We ran r²SCAN+U and HSE06 on monoclinic Cs2Mn(SO4)F3 (P21/c) and found that its optical permittivity ε_opt is 2.38, its vibrational part of the static dielectric constant is 3.90, its refraction index is 1.54, its birefringence is 0.046, its reflectance in the transparent region below the gap is 0.045 and its αe is 15.0 Å³ per formula unit.
We ran r²SCAN on BaMg2O3 (Immm) and found that its optical permittivity ε_opt is 3.54, its vibrational part of the static dielectric constant is 11.7, its refraction index is 1.88, its birefringence is 0.031, its reflectance in the transparent region below the gap is 0.094 and its αe is 8.69 Å³ per formula unit.
We ran HSE06 on rhombohedral SrLaPSe (R3m) and found that its optical permittivity ε_opt is 7.07, its refraction index is 2.66, its birefringence is 0.165, its reflectance in the transparent region below the gap is 0.206 and its αe is 18.7 Å³ per formula unit.
We ran HSE06 on orthorhombic BaCu2Ge3O9·H2O (Cmcm) and found that its optical permittivity ε_opt is 3.34, its refraction index is 1.83, its birefringence is 0.063, its reflectance in the transparent region below the gap is 0.086 and its αe is 22.0 Å³ per formula unit.
We ran HSE06 on Ba3ZnRu2O9 (P63/mmc) and found that its optical permittivity ε_opt is 5.11, its refraction index is 2.26, its birefringence is 0.202, its reflectance in the transparent region below the gap is 0.149 and its αe is 28.3 Å³ per formula unit.
When triclinic CuWO4 (P-1) is calculated with PBEsol+U, the optical permittivity ε_opt is 5.93, the vibrational part of the static dielectric constant is 11.3, the refraction index is 2.44, the birefringence is 0.394, the reflectance in the transparent region below the gap is 0.175 and the αe is 9.91 Å³ per formula unit. When it is measured, the electronic permittivity is 4.5 (along c, fit to index dispersion from interference fringes).
We ran r²SCAN and r²SCAN+rVV10 on monoclinic Sb3O2F5 (P2/c) (remark: has imaginary modes) and found that its optical permittivity ε_opt is 3.22, its vibrational part of the static dielectric constant is 10.2, its refraction index is 1.79, its birefringence is 0.076, its reflectance in the transparent region below the gap is 0.081 and its αe is 16.6 Å³ per formula unit.
We ran HSEsol on orthorhombic Cs2Te3 (Cmc21) and found that its optical permittivity ε_opt is 6.57, its lowest Γ-point optical vibrational wavenumber is 31 1/cm and its top of the phonon spectrum at Γ with the LO–TO correction applied is 176 1/cm.
When monoclinic Ca2CrO3(PO4) (Cm) is calculated with r²SCAN+U and HSE06, the optical permittivity ε_opt is 3.04, the vibrational part of the static dielectric constant is 6.10, the refraction index is 1.74, the birefringence is 0.042, the reflectance in the transparent region below the gap is 0.073 and the αe is 14.7 Å³ per formula unit.
When Ca2GaTaO6 (P21/c) is calculated with r²SCAN, the optical permittivity ε_opt is 4.19, the vibrational part of the static dielectric constant is 20.0, the refraction index is 2.05, the birefringence is 0.016, the reflectance in the transparent region below the gap is 0.118 and the αe is 14.1 Å³ per formula unit.
When monoclinic SrFeF5 (P21/c) is calculated with r²SCAN+U and HSE06, the optical permittivity ε_opt is 2.36, the vibrational part of the static dielectric constant is 7.82, the refraction index is 1.54, the birefringence is 0.038, the reflectance in the transparent region below the gap is 0.045 and the αe is 7.00 Å³ per formula unit.
We ran HSE06 on monoclinic SrCrSeO6 (C2) and found that its optical permittivity ε_opt is 3.87, its refraction index is 1.97, its birefringence is 0.375, its reflectance in the transparent region below the gap is 0.106 and its αe is 13.3 Å³ per formula unit.